DFT results

compound & symmetry & system & theory & remark & result & lab value \\
\hline
monoclinic zirconium dioxide & - & Y–Cl complex (YZr–ClO) & PBE0 & the host may rearrange around Cl_O–Y_Zr(+2) & (4+/2+) charge transition level above the VBM 0.72 eV; (2+/0) charge transition level above the VBM 1.11 eV & - \\
triclinic TiSn$_{4}$O$_{10}$ & P-1, triclinic & - & hybrid DFT (HSE06) & - & optical permittivity ε$_{opt}$ 4.26; index of refraction 2.06; birefringence 0.139; normal-incidence reflectivity from ε$_{∞}$ 0.120; electronic polarisability 21.9 Å³ per formula unit & - \\
AlB2-type TiB2 & P6/mmm & - & HSE06+D3 & - & shear modulus of a randomly oriented polycrystal 307 GPa; polycrystalline elastic modulus E 682 GPa; aggregate Poisson's ratio 0.112; elastic constant C$_{11}$ 758 GPa; elastic constant C$_{12}$ 69.5 GPa; elastic constant C$_{13}$ 117 GPa & shear modulus = 249 GPa (ceramic), Young's modulus = 565 GPa (polycrystal, 293 K, evaluated trend of published measurements), Poisson's ratio = 0.11 (AlB2 type), C11 = 690 GPa (hexagonal, single crystal, 298 K), C12 = 48 GPa (single crystal, dynamic resonance), C13 = 95.25 GPa (single crystal, 300 K) \\
monoclinic C$_{8}$H$_{7}$NO$_{6}$ & P2$_{1}$/m, monoclinic & - & r2SCAN+rVV10 & - & mean C Bader volume 8.0 Å3; mean H Bader volume 3.7 Å3; mean O Bader volume 16.2 Å3; mean N Bader volume 13.1 Å3 & - \\
monoclinic Rb$_{2}$BiCo$_{3}$F$_{12}$ & C2/m, monoclinic & - & hybrid DFT (HSE06) & - & highest Co on-site moment magnitude within atom-centered spheres 3.18 μ_B & - \\
lutetium nickelate perovskite & P2$_{1}$/c, monoclinic & - & r2SCAN+U & - & slope of ω(P) for the highest-energy phonon 5.8 cm-1/GPa; mode gamma of the highest-energy phonon 1.93; lowest Grüneisen parameter among modes from 50 cm-1 upward 0.85; bulk modulus 201 GPa & - \\
4H-SiC–a-Ta$_{0.7}$B$_{0.3}$O$_{2.2}$ interface & - & - & dielectric-dependent PBE0 & a learned potential made the glass & calculated insulator bandgap E$_{g}$ 6.003 eV & - \\
monoclinic Sn$_{5}$(BF$_{4}$)F$_{9}$ & P2$_{1}$/c, monoclinic & Ge substituting for B (GeB) & r2SCAN+rVV10 with HSE06 band edges & - & (+/0) charge transition level above the VBM 1.82 eV; (+/0) charge transition level below the CBM 3.11 eV; (0/-) charge transition level above the VBM 1.93 eV; (0/-) charge transition level below the CBM 3.00 eV & - \\
tetragonal BaIrGeBi & P4/nmm, tetragonal & - & r2SCAN+rVV10 & - & mean Ba Bader volume 28.1 Å3; mean Ir Bader volume 22.4 Å3; mean Ge Bader volume 22.2 Å3; mean Bi Bader volume 36.9 Å3 & - \\
BaWS4 & I41/a & - & PET-OMat-S (machine-learned potential) & - & softest optical mode frequency at q = 0 (negative if unstable) 19.93 cm⁻¹ & - \\
amorphous Fe61Co19B15W5 & - & - & DFT (r2SCAN) & a learned potential made the glass & specific heat capacity in the harmonic approximation at 500 K 0.423 J g⁻¹ K⁻¹; specific heat capacity in the harmonic approximation at 600 K 0.429 J g⁻¹ K⁻¹ & - \\
MgZrTe3 & Pnma & - & r2SCAN+rVV10 & - & density 4.96 g/cm³; cohesive energy per atom 4.01 eV per atom & - \\
layered perovskite potassium tetrafluoronickelate(II) & - & - & r2SCAN+U shifted to the HSE06 gap & - & optical absorption edge at 1 μm⁻¹ (direct transitions only) 6.48 eV; calculated absorption onset energy minus bandgap 0.14 eV; optical absorption edge at 10 μm⁻¹ (direct transitions only) 6.56 eV; direct optical absorption coefficient α at λ = 589 nm 0.00 per μm; ideal solar cell efficiency for a 0.5 μm thick absorber with direct absorption only 0.0 % & - \\
hexagonal ordered Hf$_{2.25}$Ti$_{2.75}$Si$_{3}$ & P-62m, hexagonal & - & DFT (r2SCAN) & - & net magnetic moment μ 0.01 μ_B/atom & - \\
iron-hafnium-cobalt-boron amorphous alloy (67 at.% Fe, 13 at.% Hf, 10 at.% Co and 10 at.% B) & - & - & DFT (r2SCAN) & a learned potential made the glass & density 9.09 g/cm³ & - \\
monoclinic Yb(O$_{2}$)F$_{2}$ & C2/m, monoclinic & - & hybrid DFT (HSE06) & - & highest Yb on-site moment magnitude within atom-centered spheres 0.96 μ_B; highest O on-site moment magnitude within atom-centered spheres 0.31 μ_B & - \\
trigonal KBiMgF$_{6}$ & P-31c, trigonal & - & hybrid DFT (HSE06) & - & calculated band gap 5.96 eV & - \\
Sr$_{2}$V$_{0.375}$Sn$_{0.625}$O$_{4}$ & I4/mmm, tetragonal & randomly mixed alloy & hybrid DFT (HSE06) & - & calculated band gap 2.90 eV & - \\
monoclinic KCeAgSe$_{3}$ & P2$_{1}$/m, monoclinic & - & hybrid DFT (HSE06) & - & calculated lowest direct bandgap 1.15 eV; calculated energy gap including spin-orbit interaction 0.97 eV; calculated E$_{g}$^dir (with SOC) 1.02 eV & - \\
monoclinic Ca$_{2}$YRuO$_{6}$ & Pc, monoclinic & - & DFT (r2SCAN) & - & shortest Ru–O bond length 1.94 Å; shortest Ca–O bond length 2.23 Å; shortest Y–O bond length 2.24 Å & - \\
hexagonal molybdenum dinitride & P-6m2, hexagonal & holes & r2SCAN with spin–orbit coupling & The undoped crystal's own electrons and holes change the coefficient by 10 μV/K or more up to 10¹⁸ per cm³ at 900 K, and the second set's often at heavier doping and lower temperature too. Those values hang on the gap, and on giving electrons and holes the same relaxation time. r2SCAN usually makes a gap too narrow. HSE06 gives these bands a gap of 1.17 eV & maximum S²σ/τ at 300 K for abs(S) ≥ 100 μV/K 4.1 ×10¹⁰ W/(m K² s); maximum S²σ/τ at 600 K for abs(S) ≥ 100 μV/K 18 ×10¹⁰ W/(m K² s) & - \\
rhombohedral AlMo$_{4}$S$_{8}$ & R3m, rhombohedral & - & hybrid DFT (HSE06) & - & highest Mo on-site moment magnitude within atom-centered spheres 0.18 μ_B & - \\
trigonal SnSbAs & P3m1, trigonal & - & r2SCAN+rVV10 & - & main component V$_{zz}$ of the EFG tensor at As 0.47 ×10²¹ V/m²; EFG asymmetry parameter η at the As site 0.00; As NQCC (absolute value) 3.55 MHz; highest-frequency As NQR line 1.78 MHz & - \\
hexagonal Zr$_{6}$InSn & P-6m2, hexagonal & - & DFT (r2SCAN) & - & volume-specific absorption cross-section σ$_{abs}$/V of a small sphere in H₂O (400–700 nm) 15 μm²/μm³; volume-specific absorption cross-section σ$_{abs}$/V of a small sphere in H₂O (700–1350 nm) 4.7 μm²/μm³ & - \\